DFT results

When C17H13ClO6 [No. 2] is calculated with HSE06, the computed smallest direct band-gap energy Eg,dir is 4.96 eV and the computed fundamental gap including spin–orbit effects is 4.94 eV.
We ran r2SCAN on PbCdZnF6 [No. 163] and found that its computed smallest direct band-gap energy Eg,dir is 4.68 eV and its computed fundamental gap including spin–orbit effects is 3.89 eV.
We ran HSE06 on CsRuAgH6 [No. 8] and found that its computed smallest direct band-gap energy Eg,dir is 3.10 eV and its computed fundamental gap including spin–orbit effects is 2.07 eV.
We ran HSE06 on Al2SiSe [No. 122] and found that its computed smallest direct band-gap energy Eg,dir is 1.95 eV.
We ran HSE06 on TaAsO4 [Pc] and found that its computed smallest direct band-gap energy Eg,dir is 4.11 eV, its computed fundamental gap including spin–orbit effects is 3.87 eV and its computed smallest direct gap including spin–orbit coupling (SOC) is 4.06 eV.
When Eu2YTaO7 [No. 63] is calculated with HSE06, the computed smallest direct band-gap energy Eg,dir is 3.16 eV.
We ran HSE06 on Nb3P6TeO24 [No. 146] and found that its computed smallest direct band-gap energy Eg,dir is 1.12 eV.
We ran r2SCAN on K3NpO2F5 [No. 88] and found that its computed smallest direct band-gap energy Eg,dir is 1.42 eV and its computed fundamental gap including spin–orbit effects is 1.06 eV.
We ran HSE06 on Rb2MgPd2O6 [No. 12] and found that its computed smallest direct band-gap energy Eg,dir is 3.36 eV and its computed fundamental gap including spin–orbit effects is 3.15 eV.
When CaCuF4 [I4/mcm] is calculated with HSE06, the computed smallest direct band-gap energy Eg,dir is 5.67 eV.
When C2N3S3 [No. 14] is calculated with HSE06, the computed smallest direct band-gap energy Eg,dir is 1.56 eV.
When ZrVO4 [No. 12] is calculated with HSE06, the computed smallest direct band-gap energy Eg,dir is 3.13 eV.
When Mg2CdZnS4 [No. 121] is calculated with r2SCAN, the computed smallest direct band-gap energy Eg,dir is 2.91 eV.
When TaFeAs [F-43m] is calculated with HSE06, the computed smallest direct band-gap energy Eg,dir is 2.57 eV.
When orthorhombic perovskite YGaO3 is calculated with HSE06, the computed smallest direct band-gap energy Eg,dir is 5.82 eV and the computed fundamental gap including spin–orbit effects is 5.81 eV.
When Ca2CuO2Br [R-3m] is calculated with HSE06, the computed smallest direct band-gap energy Eg,dir is 4.25 eV and the computed fundamental gap including spin–orbit effects is 4.16 eV.
When Sr3Fe3TaSi2O14 [P321] is calculated with HSE06, the computed smallest direct band-gap energy Eg,dir is 4.32 eV and the computed fundamental gap including spin–orbit effects is 4.11 eV.
We ran HSE06 on C16H20Cl2N4O4 [No. 5] and found that its computed smallest direct band-gap energy Eg,dir is 4.62 eV and its computed fundamental gap including spin–orbit effects is 4.51 eV.
We ran CAM-B3LYP on LaSbS2Br2 [No. 14] (cell and ions relaxed in r2SCAN+rVV10) and found that its computed smallest direct band-gap energy Eg,dir is 5.78 eV.
When Ag2CdSiTe4 [No. 121] is calculated with HSE06, the computed smallest direct band-gap energy Eg,dir is 1.07 eV.
When Ti2O(AsO4)2·H2O [No. 5] is calculated with HSE06, the computed smallest direct band-gap energy Eg,dir is 5.05 eV and the computed fundamental gap including spin–orbit effects is 4.94 eV.
We ran HSE06 on MnPtO4 [I41md] and found that its computed smallest direct band-gap energy Eg,dir is 1.48 eV and its computed fundamental gap including spin–orbit effects is 1.28 eV.
We ran r2SCAN+rVV10 on zirconium tungstate (ZrW2O8) [No. 164] and found that its computed smallest direct band-gap energy Eg,dir is 4.06 eV and its computed fundamental gap including spin–orbit effects is 3.92 eV. In experiments on ZrW2O8 (P213), the band gap is 4.0 eV.
When CdNpO4 [No. 65] is calculated with HSE06, the computed smallest direct band-gap energy Eg,dir is 3.31 eV and the computed fundamental gap including spin–orbit effects is 3.03 eV.